{"compound": "Ca₂NiTiO₆", "space_group": "R3̄", "method": "r2SCAN+U", "remark": "without LO-TO splitting", "highest Γ-point phonon frequency [cm^-1]": 792}
{"compound": "LiRuF6", "space_group": "P312", "system": "+3% biaxial strain in the (11-20) plane", "method": "LMBJ", "largest atomic spin magnetic moment [μB]": 2.381}
{"compound": "Li₂CoZnH₆", "space_group": "P3̄m1", "method": "r2SCAN", "volume per atom [A^3/atom]": 8.4}
{"compound": "Sr₃Pt₂O₆", "space_group": "C2/c", "system": "free carriers (electrons)", "method": "r2SCAN+SOC", "remark": "The electrons are so heavy that they may hop rather than move in bands, which the calculation assumes", "Seebeck coefficient S at T = 600 K and doping concentration 1e+18 cm⁻³ [uV/K]": -808, "Seebeck coefficient S at T = 600 K and doping concentration 1e+19 cm⁻³ [uV/K]": -610, "Seebeck coefficient S at T = 600 K and doping concentration 1e+20 cm⁻³ [uV/K]": -412, "Seebeck coefficient S at T = 600 K and doping concentration 1e+21 cm⁻³ [uV/K]": -212}
{"compound": "Y₂PS", "space_group": "R3̄m", "method": "r2SCAN", "unscreened free-carrier plasma energy ħω_p [eV]": 5.18, "lowest principal unscreened plasma frequency [eV]": 4.89, "lowest volume plasmon energy E_p [eV]": 1.86, "interband absorption edge [eV]": 0.54, "optical transparency window width ΔE above the plasmon [eV]": 0.41, "fraction of incident sunlight absorbed by an opaque specimen [%]": 47}
{"compound": "Ca2HfTaAs4", "space_group": "P2/m", "method": "r2SCAN", "elastic shear modulus [GPa]": 57.0, "Young's modulus of elasticity [GPa]": 140, "Poisson coefficient": 0.23, "ρ_calc [g cm⁻³]": 7.02, "B [GPa]": 85.3, "universal anisotropic index": 0.78}
{"compound": "YMg6Ti", "space_group": "P4/mmm", "method": "r2SCAN", "density of states at the Fermi energy [per eV per atom]": 0.29}
{"compound": "CdS", "space_group": "P6₃mc", "system": "indium at the cadmium position, 2a site at (0, 0, 0)", "method": "HSE06", "(1+/0) charge transition level above the VBM [eV]": 2.16, "donor ionization energy (1+/0) [eV]": 0.03}
{"compound": "SnGeO₄", "space_group": "I4₁md", "method": "r2SCAN", "single-axis rms displacement u_rms (Sn, 298 K) [angstrom]": 0.054, "single-axis rms displacement u_rms (Ge, 298 K) [angstrom]": 0.057, "single-axis rms displacement u_rms (O, 298 K) [angstrom]": 0.070}
{"compound": "BN", "system": "Si migration by the interstitial mechanism, zinc-blende, charge 0", "method": "CCSD(T) embedded in RPA+", "remark": "At the highest saddle the closed shell isn't the lowest electronic state; r2SCAN's value in the smaller cell, where this and the later corrections are taken, differs from the larger cell's by 0.22 eV; this method missed its lab check", "three-dimensional diffusion barrier [eV]": 6.12}
{"compound": "Cs₂Ba₂NpO₆", "space_group": "C2/m", "method": "r2SCAN", "splitting between the top valence band and the next same-spin band [eV]": 0.83, "ΔE to VB top of opposite spin [eV]": 0.80}
{"compound": "Sn₂W₂S₃Se₅", "space_group": "P3m1", "method": "LDA", "D(E) averaged from about 0.4 eV below to about 0.4 eV above E_F [states/eV per atom]": 0.355}
{"compound": "Ba2Au3Al", "space_group": "Pmm2", "method": "r2SCAN", "stiffness coefficient c11 [GPa]": 52.8, "stiffness coefficient c12 [GPa]": 36.6, "stiffness coefficient c13 [GPa]": 31.6, "stiffness coefficient c22 [GPa]": 81.7, "stiffness coefficient c23 [GPa]": 50.7, "stiffness coefficient c33 [GPa]": 85.6}
{"compound": "Mn₃Co₄Ge", "space_group": "I4/mmm", "system": "(100) biaxial strain, ε = +0.8%", "method": "r2SCAN", "lowest zone-centre optic mode frequency (negative when imaginary) [cm^-1]": 173.7}
{"compound": "YScRuPt", "space_group": "P4mm", "method": "r2SCAN", "Y 4d partial density of states at the Fermi level per eV per Y atom": 0.20, "Sc 3d partial density of states at the Fermi level per eV per Sc atom": 0.23, "Ru 4d partial density of states at the Fermi level per eV per Ru atom": 0.17, "Pt 5d partial density of states at the Fermi level per eV per Pt atom": 0.090}
{"compound": "K5VI8", "space_group": "Cmmm", "method": "r2SCAN+U+rVV10", "formation enthalpy [eV per atom]": -1.33}
{"compound": "AgInW2O8", "space_group": "P2/c", "system": "Ag on In's site, in the growth that favours it most", "method": "r2SCAN with HSE06 band edges", "remark": "further charges may be stable", "formation energy (charge -1, Fermi level at VBM) [eV]": 3.14, "formation energy (charge -2, Fermi level at VBM) [eV]": 4.39}
{"compound": "SrIn₂As₂", "space_group": "P2/m", "method": "r2SCAN+rVV10 shifted to the HSE06 gap", "theoretical absorption onset energy minus bandgap [eV]": 0.27, "direct absorption onset at α = 10 μm⁻¹ [eV]": 2.07, "coefficient of direct absorption for 589 nm light [per μm]": 11, "photovoltaic efficiency limit of a 0.5 μm film from direct optical transitions [%]": 24.0}
{"compound": "ZrPtSi", "space_group": "Pnma", "system": "dilute As solute", "method": "r2SCAN", "remark": "it replaces Si; with a chemical potential of -1.29 eV for the replaced atom", "solution energy referenced to the solute's elemental chemical potential [eV]": -0.74}
{"compound": "UAs₂", "space_group": "P4/nmm", "method": "PET-OMATPES (a learned potential that was trained on r2SCAN), at its own relaxed structure and not DFT's", "formation enthalpy [eV per atom]": -0.88, "measured": "formation enthalpy = -252 kJ/mol (298 K)"}
{"compound": "Ra₂BaSr₃Se₆", "space_group": "Cm", "method": "HSE06", "volume per atom [A^3/atom]": 34.6}
{"compound": "Mg₂TaNi₃Sb₃", "space_group": "Cc", "system": "121Sb Mössbauer resonance", "method": "r2SCAN", "average isomer shift relative to InSb [mm/s]": 2.51}
{"compound": "NiCrO4", "space_group": "Cmcm", "method": "r2SCAN+U", "remark": "without LO-TO splitting", "highest Γ-point phonon frequency [cm^-1]": 992, "measured": "highest zone-centre phonon = 925 cm⁻¹ (powder, infrared absorption)"}
{"compound": "Tb₂Co(SO₄)₂(TeO₃)₂", "space_group": "P1̄", "system": "temperature: 300 K", "method": "r2SCAN+U", "phonon frequency at which cumulative κ_lat reaches 50% of the total [cm^-1]": 43}